| Crystal | Symmetry | Functional | Heat capacity at constant pressure at room temperature (r2SCAN) [J/(mol K)] | experimental value |
|---|---|---|---|---|
| antiperovskite AlSc3C | - | r2SCAN, quasi-harmonic to first order, at constant pressure, with the electrons' part, if any | 108.0 | - |
| MnTi3B8 | P6/mmm | r2SCAN, quasi-harmonic to first order, at constant pressure, with the electrons' part, if any | 181 | - |
| Co3Fe4 | R-3m | r2SCAN, quasi-harmonic to first order, at constant pressure, with the electrons' part, if any | 161.7 | - |
| CrSi2-type TaGe2 | - | r2SCAN, quasi-harmonic to first order, at constant pressure, with the electrons' part, if any | 72.6 | - |
| Pd3Cu13 | P4/mmm | r2SCAN, quasi-harmonic to first order, at constant pressure, with the electrons' part, if any | 392 | - |
| Ni4Sc3Ge2Si2 | Immm | r2SCAN, quasi-harmonic to first order, at constant pressure, with the electrons' part, if any | 257 | - |
| Sn3ZrO8 | Pmmm | r2SCAN, quasi-harmonic to first order, at constant pressure, with the electrons' part, if any | 226 | - |
| FeMnNiS4 | Imma | r2SCAN, quasi-harmonic to first order, at constant pressure, with the electrons' part, if any | 161.0 | - |
| Sc3Se4 | C2/m | r2SCAN, quasi-harmonic to first order, at constant pressure, with the electrons' part, if any | 168.7 | - |
| LaSbSiO6 | P-6c2 | r2SCAN, quasi-harmonic to first order, at constant pressure, with the electrons' part, if any | 158.4 | - |
| CdIn2SnSb4 | I-42m | r2SCAN+rVV10, quasi-harmonic to first order, at constant pressure, with the electrons' part, if any | 193.6 | - |
| ScMnCo2 | Fm-3m | r2SCAN, quasi-harmonic to first order, at constant pressure, with the electrons' part, if any | 96.0 | - |
| BiYCaSe4 | P2/m | r2SCAN, quasi-harmonic to first order, at constant pressure, with the electrons' part, if any | 170.8 | - |
| Lu4Zr3O12 | P-1 | r2SCAN, quasi-harmonic to first order, at constant pressure, with the electrons' part, if any | 376 | - |
| NiS | P213 | r2SCAN, quasi-harmonic to first order, at constant pressure, with the electrons' part, if any | 46.0 | NiS (phase not stated): heat capacity = 47.11 J/(mol K) (298 K) |
| W6BeO12 | R3 | r2SCAN, quasi-harmonic to first order, at constant pressure, with the electrons' part, if any | 342 | - |
| Ca2Sb2O7 | Imma | r2SCAN, quasi-harmonic to first order, at constant pressure, with the electrons' part, if any | 211 | - |
| W4Ta5 | I4/mmm | r2SCAN, quasi-harmonic to first order, at constant pressure, with the electrons' part, if any | 221.4 | - |
| SnPd2 | Pnma | r2SCAN, quasi-harmonic to first order, at constant pressure, with the electrons' part, if any | 75.6 | - |
| Pd4Mn | Cmmm | r2SCAN, quasi-harmonic to first order, at constant pressure, with the electrons' part, if any | 125.5 | - |
| Sn3CuBa | I4mm | r2SCAN+rVV10, quasi-harmonic to first order, at constant pressure, with the electrons' part, if any | 126.0 | - |
| delafossite AlAuO2 | R-3m | r2SCAN, quasi-harmonic to first order, at constant pressure, with the electrons' part, if any | 74.8 | - |
| Cd3BeSe4 | I-42m | r2SCAN, quasi-harmonic to first order, at constant pressure, with the electrons' part, if any | 186.4 | - |
| AgLiO | I4/mmm | r2SCAN, quasi-harmonic to first order, at constant pressure, with the electrons' part, if any | 61.5 | - |
| Ta4Os2C | Fd-3m | r2SCAN, quasi-harmonic to first order, at constant pressure, with the electrons' part, if any | 163.1 | - |
| TiIrSi | Pnma | r2SCAN, quasi-harmonic to first order, at constant pressure, with the electrons' part, if any | 68.7 | - |
| ZrMoN | P4/nmm | r2SCAN, quasi-harmonic to first order, at constant pressure, with the electrons' part, if any | 63.3 | - |
| Au2Ta3C2 | R-3m | r2SCAN, quasi-harmonic to first order, at constant pressure, with the electrons' part, if any | 150.5 | - |
| La2CaBaO2F6 | Pmma | r2SCAN, quasi-harmonic to first order, at constant pressure, with the electrons' part, if any | 276 | - |
| Sn2Lu2O7 | Fd-3m | r2SCAN, quasi-harmonic to first order, at constant pressure, with the electrons' part, if any | 218 | heat capacity = 212.4 J/(mol K) (powder, 298.15 K, adiabatic calorimetry) |
| Al3NdBaO7 | Cmm2 | r2SCAN, quasi-harmonic to first order, at constant pressure, with the electrons' part, if any | 216 | - |
| Cs2Ba3Mo3Re2O20 | I41/a | r2SCAN, quasi-harmonic to first order, at constant pressure, with the electrons' part, if any | 588 | - |